Calculated properties

- AgMnS2 (P-1): HSE computed bandgap energy 0.67 eV
- Sr3YCo2O8 (Pm): HSE computed bandgap energy 0.00 eV
- BInN2 (P3m1): HSEsol computed bandgap energy 1.86 eV
- AgNi2Si4 (R-3m): r²SCAN computed bandgap energy 0.00 eV
- ClSY (Pmmn): HSE computed bandgap energy 3.90 eV
- K2Se6Sn2Zn (P4/ncc), based on the r²SCAN-rVV10 crystal structure: r2SCAN with spin-orbit coupling computed bandgap energy 1.85 eV [observed: K2Se6Sn2Zn (tetragonal): band gap = 1.71 eV]
- O4SnW (P2_1/c): HSE computed bandgap energy 3.17 eV [observed: O4SnW (β, cubic, P213): band gap = 2.6 eV]
- 1T-PtS2, based on the r²SCAN-rVV10 crystal structure: r2SCAN0 computed bandgap energy 1.97 eV [observed: band gap = 0.95 eV (layer-type structure)]
- F6KOs (R-3): GW (G0W0@r2SCAN) computed bandgap energy 5.60 eV
- KLaS2 (P6_3/mmc): HSE computed bandgap energy 3.44 eV [observed: KLaS2 (R-3m): optical gap = 3.82 eV (at room temperature, from the photoluminescence excitation spectrum, on a lightly Eu-doped single crystal)]
- PuNbO4 (C2/c): HSE computed bandgap energy 2.64 eV
- DyRbS2 (R-3m): GW (G0W0@r2SCAN) (remark: 4f levels left out) computed bandgap energy 4.03 eV
- NiO8PdPt2 (P-1): SG4 computed bandgap energy 0.50 eV
- Fe2GaO6V (R3): r2SCAN+U computed bandgap energy 1.08 eV
- Cu2HfLi (I-42m): GGA-PBEsol computed bandgap energy 0.00 eV
- AuRu2Sc3 (P4/mmm): HSE computed bandgap energy 0.00 eV
- CaSnF6 (R-3): GW (G0W0@r2SCAN) computed bandgap energy 10.91 eV
- chalcopyrite CdGeP2 (I-42d): HSEsol computed bandgap energy 1.77 eV [observed: band gap = 1.72 eV (chalcopyrite, 300 K, direct, undoped)]
- CsS2SeTi (P-1): AM05 computed bandgap energy 0.76 eV
- O3Rb2Ti (Cmcm): DD-r2SCANH with spin-orbit coupling computed bandgap energy 6.87 eV
- Mg2Hg4SSe5 (P3m1), -2% biaxial strain in the (0001) plane: r2SCAN+D3(BJ) computed bandgap energy 0.00 eV
- Cl6LaLiRb2 (Fm-3m): HSE computed bandgap energy 6.38 eV
- CaIO2Sb (P2_1/m): HSE computed bandgap energy 3.53 eV
- As2FeTi6 (P-62m): r²SCAN computed bandgap energy 0.00 eV
- CdSSeSn (P-6m2): rev-vdW-DF2 (remark: doubtful: the gap is so narrow that the bands may be crossed or inverted) computed bandgap energy 0.05 eV
- Ce4Ge5Si2 (P2/m): HSE computed bandgap energy 0.00 eV
- Bi2GeO12PdSb2 (P312): HSE computed bandgap energy 2.48 eV
- O4TiZr (Pmma), periodic 2/2 multilayer: GGA-PBEsol computed bandgap energy 2.03 eV [observed: O4TiZr (alloy, Pbcn): band gap = 3.65 eV (diffuse reflectance at room temperature)]
- Nb2Rh (I4/mcm): LDA computed bandgap energy 0.00 eV
- Ag24CoSb7O32 (P1): HSE computed bandgap energy 0.47 eV
- MoZn (I4/mmm), +1% biaxial strain in the (100) plane: HSE computed bandgap energy 0.00 eV
- BaFHgSb (P4/nmm): HSE computed bandgap energy 0.00 eV